First-principles data

We ran HSE06 on HgZn3S4 in P-43m and found that its high-frequency dielectric constant ε∞ is 5.68, its real part of the refractive index is 2.38, its double refraction is 0.000, its sub-gap reflectivity R is 0.167 and its electronic polarisability is 24.5 Å³ per formula unit. When beta-TaON is calculated with r²SCAN, the high-frequency dielectric constant ε∞ is 7.89, the frequency of the lowest Γ-point optical mode is 130 1/cm, the highest Γ-point phonon frequency including LO–TO splitting is 845 1/cm and the average frequency of the IR-active modes is 347 1/cm. We ran HSE06 on CaSn(PO4)2 in C2/c and found that its high-frequency dielectric constant ε∞ is 2.75, its real part of the refractive index is 1.66, its double refraction is 0.018, its sub-gap reflectivity R is 0.061 and its electronic polarisability is 13.2 Å³ per formula unit. When ZrCl4 in P2/c is calculated with HSE06, the high-frequency dielectric constant ε∞ is 3.16, the real part of the refractive index is 1.78, the double refraction is 0.107, the sub-gap reflectivity R is 0.079 and the electronic polarisability is 13.6 Å³ per formula unit. When Zr2O(AsO4)2 in C2/m is calculated with r²SCAN, the high-frequency dielectric constant ε∞ is 3.44, the lattice contribution to the permittivity ε_latt is 7.29, the real part of the refractive index is 1.86, the double refraction is 0.056, the sub-gap reflectivity R is 0.090 and the electronic polarisability is 19.9 Å³ per formula unit. We ran HSE06 on CuSO4·5H2O in P-1 and found that its high-frequency dielectric constant ε∞ is 2.36, its real part of the refractive index is 1.54, its double refraction is 0.033, its sub-gap reflectivity R is 0.045 and its electronic polarisability is 12.9 Å³ per formula unit. Experiment gives it a refractive index of 1.514 (triclinic, single value listed) and a size of the birefringence of 0.03 (chalcanthite, at 589 nm). When Sr2InIrO6 in C2/m is calculated with HSE06, the high-frequency dielectric constant ε∞ is 5.14, the real part of the refractive index is 2.27, the double refraction is 0.042, the sub-gap reflectivity R is 0.150 and the electronic polarisability is 18.2 Å³ per formula unit. We ran r2SCAN and r2SCAN+rVV10 on Mo3Te4Se2 in P3m1 and found that its high-frequency dielectric constant ε∞ is 14.2, its lattice contribution to the permittivity ε_latt is 0.85, its real part of the refractive index is 3.77, its double refraction is 1.602, its sub-gap reflectivity R is 0.337 and its electronic polarisability is 43.1 Å³ per formula unit. We ran r²SCAN on CsLaP4O12 in P2_1 and found that its high-frequency dielectric constant ε∞ is 2.43, its lattice contribution to the permittivity ε_latt is 4.35, its real part of the refractive index is 1.56, its double refraction is 0.006, its sub-gap reflectivity R is 0.048 and its electronic polarisability is 22.9 Å³ per formula unit. When Sb2S3 in C2/m is calculated with HSE06, the high-frequency dielectric constant ε∞ is 8.92, the real part of the refractive index is 2.99, the double refraction is 1.028, the sub-gap reflectivity R is 0.248 and the electronic polarisability is 22.2 Å³ per formula unit. In experiments on Sb2S3 (Pnma), the electronic permittivity is 7.2 (in the basal plane, 320 K, infrared reflectance). In experiments on Sb2S3 (amorphous), the refractive index is 2.943 (at 800 nm, ellipsometry). In experiments on Sb2S3 (stibnite, Pnma), the size of the birefringence is 0.75 (single crystal, at 589 nm, difference of two measured principal indices). We ran r²SCAN on Hf2ZrPt4Sb4 in I-42m and found that its high-frequency dielectric constant ε∞ is 15.6, its lattice contribution to the permittivity ε_latt is 2.61, its real part of the refractive index is 3.95, its double refraction is 0.069, its sub-gap reflectivity R is 0.355 and its electronic polarisability is 50.2 Å³ per formula unit. When MgZnSi2P4 in I-4 is calculated with HSE06, the high-frequency dielectric constant ε∞ is 8.17, the real part of the refractive index is 2.86, the double refraction is 0.017, the sub-gap reflectivity R is 0.232 and the electronic polarisability is 26.8 Å³ per formula unit. When CaMg2Bi2 in P-3m1 is calculated with r2SCAN and r2SCAN+rVV10, the high-frequency dielectric constant ε∞ is 10.8, the lattice contribution to the permittivity ε_latt is 5.90, the real part of the refractive index is 3.28, the double refraction is 0.079, the sub-gap reflectivity R is 0.284 and the electronic polarisability is 27.1 Å³ per formula unit. We ran HSE06 on MgZnSeS in P3m1 and found that its high-frequency dielectric constant ε∞ is 4.73, its real part of the refractive index is 2.17, its double refraction is 0.010, its sub-gap reflectivity R is 0.137 and its electronic polarisability is 12.0 Å³ per formula unit. We ran HSE06 on nadorite (PbSbO2Cl) and found that its high-frequency dielectric constant ε∞ is 4.99, its real part of the refractive index is 2.23, its double refraction is 0.103, its sub-gap reflectivity R is 0.146 and its electronic polarisability is 12.9 Å³ per formula unit. In experiments on it, the refractive index is 2.35 (nadorite, at 589 nm). When HfP2O7 in Pa-3 is calculated with HSE06, the high-frequency dielectric constant ε∞ is 2.56, the real part of the refractive index is 1.60, the double refraction is 0.000, the sub-gap reflectivity R is 0.053 and the electronic polarisability is 12.2 Å³ per formula unit. When SrZnNi(PO4)2 in P-1 is calculated with r2SCAN+U and HSE06, the high-frequency dielectric constant ε∞ is 2.91, the lattice contribution to the permittivity ε_latt is 5.62, the real part of the refractive index is 1.71, the double refraction is 0.049, the sub-gap reflectivity R is 0.068 and the electronic polarisability is 14.2 Å³ per formula unit. We ran HSE06 on Bi2CrO6 in Aea2 and found that its high-frequency dielectric constant ε∞ is 5.85, its real part of the refractive index is 2.42, its double refraction is 0.097, its sub-gap reflectivity R is 0.172 and its electronic polarisability is 18.4 Å³ per formula unit. We ran r2SCAN and HSE06 on Cr3RhS6 in R-3 and found that its high-frequency dielectric constant ε∞ is 11.9, its lattice contribution to the permittivity ε_latt is 3.39, its real part of the refractive index is 3.45, its double refraction is 0.189, its sub-gap reflectivity R is 0.303 and its electronic polarisability is 32.0 Å³ per formula unit. We ran r2SCAN and HSE06 on Li2CoGeS4 in Pc and found that its high-frequency dielectric constant ε∞ is 4.70, its lattice contribution to the permittivity ε_latt is 2.18, its real part of the refractive index is 2.17, its double refraction is 0.055, its sub-gap reflectivity R is 0.136 and its electronic polarisability is 20.9 Å³ per formula unit. When 1T-HfS2 is calculated with HSE06, the high-frequency dielectric constant ε∞ is 6.87, the real part of the refractive index is 2.62, the double refraction is 0.695, the sub-gap reflectivity R is 0.200 and the electronic polarisability is 10.6 Å³ per formula unit. In the lab, HfS2 (P-3m1) shows an electronic permittivity of 6.3 (in the basal plane, FTIR micro-reflectance) and a refractive index of 2.49. When NSe2 in P1 is calculated with HSE06, the high-frequency dielectric constant ε∞ is 4.72, the real part of the refractive index is 2.17, the double refraction is 0.933, the sub-gap reflectivity R is 0.137 and the electronic polarisability is 11.1 Å³ per formula unit. When GaSnIrS2 in Cm is calculated with r²SCAN, the high-frequency dielectric constant ε∞ is 11.5, the lattice contribution to the permittivity ε_latt is 4.69, the real part of the refractive index is 3.39, the double refraction is 0.256, the sub-gap reflectivity R is 0.296 and the electronic polarisability is 18.5 Å³ per formula unit. We ran r²SCAN on Cu2CdGeSe2S2 in C2 and found that its high-frequency dielectric constant ε∞ is 9.71, its lowest optical phonon frequency is 54 1/cm, its highest Γ-point phonon frequency including LO–TO splitting is 368 1/cm, its refractive index for light polarised along the slowest principal axis is 3.22 and its average Born effective charge of Ge is 2.78 e.